First-principles data

* NaSrCmWO₆ (space group F4̄3m): r²SCAN shifted to the HSE06 gap long-wavelength refractive index 2.12, electronic contribution to the dielectric constant 4.47, refractive index n (λ = 589 nm) 2.17, V_d 26, direct-transition absorption onset at α = 1 × 10⁴ cm⁻¹ 4.30 eV, computed absorption threshold measured from the band-gap energy 0.19 eV
* LiRhSnO₄ (space group Imma): r²SCAN shifted to the HSE06 gap long-wavelength refractive index 2.07, electronic contribution to the dielectric constant 4.28, refractive index n (λ = 589 nm) 2.13, long-wavelength birefringence 0.082, optical anisotropy Δn (589 nm) 0.100, V_d 24
* K₂Mn(SO₄)F₃ (space group Pbcn): r²SCAN+U shifted to the HSE06 gap long-wavelength refractive index 1.54, electronic contribution to the dielectric constant 2.37, refractive index n (λ = 589 nm) 1.56, long-wavelength birefringence 0.041, optical anisotropy Δn (589 nm) 0.047, V_d 43
* C₂H₉MnNO₇P₂ (space group Cc): r²SCAN+U+rVV10 shifted to the HSE06 gap long-wavelength refractive index 1.64, electronic contribution to the dielectric constant 2.71, refractive index n (λ = 589 nm) 1.66, long-wavelength birefringence 0.013, optical anisotropy Δn (589 nm) 0.014, V_d 69
* NaNpTiO₆ (space group P3̄1c): r²SCAN shifted to the HSE06 gap + SOC long-wavelength refractive index 2.16, electronic contribution to the dielectric constant 4.65, refractive index n (λ = 589 nm) 2.26, long-wavelength birefringence 0.327, optical anisotropy Δn (589 nm) 0.385, V_d 12
* Cs₂Sr₂BiP (space group P4mm): r²SCAN shifted to the HSE06 gap + SOC long-wavelength refractive index 2.52, electronic contribution to the dielectric constant 6.36, refractive index n (λ = 589 nm) 3.16, long-wavelength birefringence 0.047, optical anisotropy Δn (589 nm) 0.320, direct-transition absorption onset at α = 1 × 10⁴ cm⁻¹ 1.57 eV
* MoTe₂ (space group P6̄m2): r²SCAN+rVV10 shifted to the HSE06 gap long-wavelength refractive index 3.79, electronic contribution to the dielectric constant 14.3, refractive index n (λ = 589 nm) 4.86, long-wavelength birefringence 0.833, optical anisotropy Δn (589 nm) 1.429, direct-transition absorption onset at α = 1 × 10⁴ cm⁻¹ 1.43 eV; vs experimental value: MoTe2 (2H, P63/mmc): refractive index 4.84 (at 1550 nm, in the basal plane, spectroscopic ellipsometry), electronic permittivity 8.4 (along c, 77 K, derived from reflectance at 1.6 um, liquid-nitrogen temperature); MoTe2 (P63/mmc): size of the birefringence 1.54 (roughly, negative, for light of 1,550 nm, by spectroscopic ellipsometry, on exfoliated multilayer flakes)
* Ge₂S₅ (space group P1̄): r²SCAN+rVV10 shifted to the HSE06 gap long-wavelength refractive index 2.31, electronic contribution to the dielectric constant 5.32, refractive index n (λ = 589 nm) 2.43, long-wavelength birefringence 0.159, optical anisotropy Δn (589 nm) 0.195, V_d 14
* KSc₅S₈ (space group C2/m): r²SCAN shifted to the HSE06 gap long-wavelength refractive index 2.44, electronic contribution to the dielectric constant 5.97, refractive index n (λ = 589 nm) 2.63, long-wavelength birefringence 0.115, optical anisotropy Δn (589 nm) 0.156, direct-transition absorption onset at α = 1 × 10⁴ cm⁻¹ 3.04 eV
* Mg₂(Se₂O₅)(SeO₃) (space group P1̄): r²SCAN shifted to the HSE06 gap long-wavelength refractive index 1.86, electronic contribution to the dielectric constant 3.48, refractive index n (λ = 589 nm) 1.90, long-wavelength birefringence 0.162, optical anisotropy Δn (589 nm) 0.179, V_d 35
* BaF₄ (space group P2₁/m): r²SCAN shifted to the HSE06 gap long-wavelength refractive index 2.16, electronic contribution to the dielectric constant 4.67, long-wavelength birefringence 1.589, optical anisotropy Δn (589 nm) 2.262, direct-transition absorption onset at α = 1 × 10⁴ cm⁻¹ 3.13 eV
* Cs₂La₄Cu₄S₉ (space group C2/m): r²SCAN+rVV10 shifted to the HSE06 gap long-wavelength refractive index 2.46, electronic contribution to the dielectric constant 6.06, refractive index n (λ = 589 nm) 2.69, long-wavelength birefringence 0.058, optical anisotropy Δn (589 nm) 0.137, direct-transition absorption onset at α = 1 × 10⁴ cm⁻¹ 2.68 eV